Calculated properties

Zn₃SeS₂ [#9], S antisite on the Zn site (S_Zn), on the 4a site, fractional coordinates 0.02, 0.41, 0.01; DFT-HSE06; (−/2−) defect level above the top of the valence band: 1.97 eV; (−/2−) defect level below the bottom of the conduction band: 1.01 eV
ZnPd₂Mg₃Y₃ [#189]; DFT-r2SCAN; volume: 21.9 Å³ per atom
Al₈LaMg₃ [#143], neutral Mg antisite on the Al site (Mg_Al) (site 2 of 4), calculated in a cell of 36 atoms; HISS; average DOS within approximately ±0.4 eV of the Fermi level: 0.347 states/eV per atom
Cu3GeO4 [Pmn21]; r²SCAN+U; 2p orbital population per O atom (occupied states): 5.1; mean energy of the filled oxygen 2p states measured from the Fermi level: -4.89 eV
RbZr₂P₃O₁₂ [#167], N-for-O substitution (N_O), at (0.05, 0.21, 0.2), Wyckoff 36f; DFT-HSE06; (+/0) defect level above the top of the valence band: 1.59 eV; (+/0) defect level below the bottom of the conduction band: 4.73 eV; (0/−) defect level above the top of the valence band: 2.60 eV; (0/−) defect level below the bottom of the conduction band: 3.73 eV
La₃As₂O₇Cl [#136]; DFT-HSE06; calculated direct band gap: 4.34 eV; bandgap calculated with spin–orbit coupling (SOC): 4.34 eV
SiO2 [P6322]; DFT-r2SCAN; volume: 15.7 Å³ per atom; vs measured: SiO2 (P3221): volume 12.56 Å³/atom (298 K, diffraction)
Ca₂Ba₂P₂O [#139]; r²SCAN+rVV10; 5p orbital population per Ba atom (occupied states): 6.0; centroid of the occupied Ba 5p PDOS (E_VBM = 0): -13.05 eV; 3p orbital population per P atom (occupied states): 4.9; centroid of the occupied P 3p PDOS (E_VBM = 0): -1.09 eV; 2p orbital population per O atom (occupied states): 5.4; centroid of the occupied O 2p PDOS (E_VBM = 0): -3.29 eV
Ca2Cu3Ga [P63/mmc]; DFT-r2SCAN; plasma frequency: 3.64 eV; v_F,rms: 4.40 ×10⁵ m/s; bulk resistivity × electron mean free path: 19.0 ×10⁻¹⁶ Ω m²; smallest principal plasma frequency: 3.14 eV; maximum plasma energy ħω_p: 4.47 eV; ρλ product along the best axis: 13.1 ×10⁻¹⁶ Ω m²
Bi₂Mo₂O₁₃Te₂ [#2]; DFT-r2SCAN; splitting of the top two valence bands: 0.00 eV
Sc₃YS₆ [#11]; DFT-r2SCAN; per-axis rms displacement of Y atoms from equilibrium at 0 K: 0.039 angstrom; per-axis rms displacement of Sc atoms from equilibrium at 0 K: 0.047 angstrom; per-axis rms displacement of S atoms from equilibrium at 0 K: 0.050 angstrom
Sr2BiInTe5 [Cmc21]; DFT-HSE06; calculated band gap: 1.38 eV
Pd₄MgSr₂Ge₃ [#115]; DFT-r2SCAN; heat of formation: -0.72 eV per atom
Al₃Ca₃SbSi₂O₁₄ [#150], at a temperature of 600 K; DFT-r2SCAN; phonon frequency below which 50% of the heat is carried: 189 cm-1; phonon frequency below which 90% of the heat is carried: 778 cm-1
Ag₂SrKSb₂ [#164]; DFT-r2SCAN; volumetric mass density: 5.26 g/cc; signed distance to the hull of all other phases (positive above): 36 meV/atom; atomisation energy per atom: 2.84 eV per atom; total DOS at the Fermi energy: 0.24 per eV per atom
Na2LiScF6 [P21/c]; DFT-HSE06; calculated direct band gap: 9.71 eV; bandgap calculated with spin–orbit coupling (SOC): 9.70 eV
La₂CaBaTe₄ [#10]; r²SCAN+rVV10; imaginary part of the interband dielectric function at 3 eV: 2.9; imaginary part of the interband dielectric function at 5 eV: 7.9
Be₄TeO₇ [#216]; DFT-r2SCAN; heat of formation: -2.41 eV per atom
ScPdNi4 [F-43m], -1.5% uniaxial strain along [110]; DFT-PBEsol; lowest ω_opt(Γ) (< 0 if imaginary): 120.4 cm-1
SbS₂ [#4]; r²SCAN+rVV10; C46: 0.3 GPa
SrB₄O₇ [#62]; G0W0@r²SCAN, before the exciton; calculated G0W0 band gap without excitonic effects: 10.38 eV
Ge/Si₁₋ₓGeₓ (x = 0.4375), strained to Si (001); HSE06+SOC; E_c(second layer) - E_c(first layer): -0.244 eV; E_v(first layer) - E_v(second layer): 0.606 eV; calculated E_g(first layer): 0.455 eV; calculated E_g(second layer): 0.816 eV
Ga₃Au₄AgLa₂ [#115]; DFT-r2SCAN; C11: 121 GPa; C12: 73.8 GPa; C13: 91.5 GPa; C33: 124 GPa; C44: 22.1 GPa; C66: 10.3 GPa
La₆Ge₂AsS₃ [#12]; r²SCAN+rVV10; L*: 60; CIELAB a* (+ red, − green): 2; colour coordinate b*: -4; metric chroma C*_ab: 4